1. Sr₆NiRu₂O₁₂ [C2/m]: r2SCAN+U vibrational entropy S_vib at T = 50 K 34 J/(mol K), vibrational entropy S_vib at T = 100 K 132 J/(mol K), vibrational entropy S_vib at T = 200 K 334 J/(mol K), vibrational entropy S_vib at T = 298 K 494 J/(mol K), vibrational entropy S_vib at T = 600 K 821 J/(mol K), vibrational entropy S_vib at T = 1000 K 1079 J/(mol K)
2. HfNb₁₁ [Cmmm]: r2SCAN energy above the convex hull 22 meV per atom, atomisation energy per atom 6.40 eV per atom, Fermi-level density of states 1.40 per eV per atom, bare Sommerfeld coefficient 39.6 mJ/(mol K²), mass per unit volume 9.06 g/cm³, formation energy E_f calculated with spin–orbit coupling (SOC) 0.020 eV per atom
3. hexagonal close-packed Pd: LDA wavenumber of the lowest-lying optical phonon at the Brillouin zone centre (negative if imaginary) 70.92 cm-1, directionally averaged linear coefficient of thermal expansion (CTE) at room temperature 9.983 ppm/°C, α⊥c(300 K) 10.94 ppm/°C, linear expansion coefficient α∥c at room temperature 8.075 ppm/°C, mode-averaged Grüneisen parameter at room temperature 2.291, Cp at room temperature 25.68 J/(mol K); vs lab value: Pd (Fm-3m): linear thermal expansion coefficient = 11.2 10⁻⁶/K, linear thermal expansion coefficient = 11.9 10⁻⁶/K (273 to 373 K, mean coefficient), linear thermal expansion coefficient = 11.8 10⁻⁶/K (296 K, annealed), Grüneisen parameter = 2.18 (at normal volume (V/V0 = 1)), heat capacity = 26 J/(mol K) (298.15 K, evaluated compilation)
4. hexagonal MoP, shear strain of +2.4% between the [112̄0] and [0001] directions: PBEsol+DMFT electronic specific heat coefficient 2.002 mJ/(mol K²); vs lab value: MoP (P-6m2): Sommerfeld coefficient = 2.38 mJ/(mol K²) (from the heat capacity, on a single crystal)
5. Cs₃B₆H₁₂S₄Br [P6₃mc]: r2SCAN constant-volume heat capacity at 50 K 120 J/(mol K), constant-volume heat capacity at 100 K 177 J/(mol K), constant-volume heat capacity at 200 K 260 J/(mol K), constant-volume heat capacity at 298 K 333 J/(mol K), constant-volume heat capacity at 600 K 468 J/(mol K), constant-volume heat capacity at 1000 K 549 J/(mol K)
6. Cs₂AgCuBr₄Cl₂ [I4/mmm]: r2SCAN+U+rVV10 energy above the convex hull 21 meV per atom, Fermi-level density of states 0.09 per eV per atom, bare Sommerfeld coefficient 2.1 mJ/(mol K²), mass per unit volume 4.71 g/cm³
7. ZrNb₂MoS₈ [P3m1]: PBEsol+DMFT electronic specific heat coefficient 16.15 mJ/(mol K²)
8. CrCo₂InC [P4/mmm]: r2SCAN energy above the convex hull 102 meV per atom, atomisation energy per atom 4.49 eV per atom, Fermi-level density of states 0.59 per eV per atom, bare Sommerfeld coefficient 7.00 mJ/(mol K²), mass per unit volume 8.35 g/cm³
9. Ca₃Au₂Pb [P4/mmm]: r2SCAN energy above the convex hull 12 meV per atom, atomisation energy per atom 3.43 eV per atom, Fermi-level density of states 0.44 per eV per atom, bare Sommerfeld coefficient 6.24 mJ/(mol K²), mass per unit volume 7.84 g/cm³, formation energy E_f calculated with spin–orbit coupling (SOC) -0.785 eV per atom
10. Ag₃GeSe₂S₂ [C2]: r2SCAN energy above the convex hull 41 meV per atom, atomisation energy per atom 3.14 eV per atom, Fermi-level density of states 0.91 per eV per atom, bare Sommerfeld coefficient 17.12 mJ/(mol K²), mass per unit volume 5.36 g/cm³
11. amorphous Al75Hf10Zr10La5 oxide: r2SCAN+rVV10 (remark: a learned potential made the glass) lattice vibrational entropy at room temperature 1.83 k_B per atom, zero-point energy 83.8 meV per atom
12. Nb₂SbO₆ [C2/c]: r2SCAN energy above the convex hull 71 meV per atom, atomisation energy per atom 6.06 eV per atom, Fermi-level density of states 0.13 per eV per atom, bare Sommerfeld coefficient 2.88 mJ/(mol K²), mass per unit volume 5.76 g/cm³, formation energy E_f calculated with spin–orbit coupling (SOC) -2.447 eV per atom
13. Ir₄Co₅ [I4/mmm]: PBEsol+DMFT electronic specific heat coefficient 59.211 mJ/(mol K²)
14. BaAu₁₀Sb [Pmmm]: r2SCAN energy above the convex hull 82 meV per atom, atomisation energy per atom 3.42 eV per atom, Fermi-level density of states 0.34 per eV per atom, bare Sommerfeld coefficient 9.7 mJ/(mol K²), mass per unit volume 14.44 g/cm³, formation energy E_f calculated with spin–orbit coupling (SOC) -0.186 eV per atom
15. SrPd2SnSi [P4/nmm]: r2SCAN energy above the convex hull 0.0 meV per atom, atomisation energy per atom 4.35 eV per atom, Fermi-level density of states 0.47 per eV per atom, bare Sommerfeld coefficient 5.50 mJ/(mol K²), mass per unit volume 7.20 g/cm³, formation energy E_f calculated with spin–orbit coupling (SOC) -0.758 eV per atom
16. YCoGe [Pnma]: r2SCAN mass-specific heat capacity at room temperature 0.332 J/g·K, electronic part of the specific heat 0.9 J/(mol K)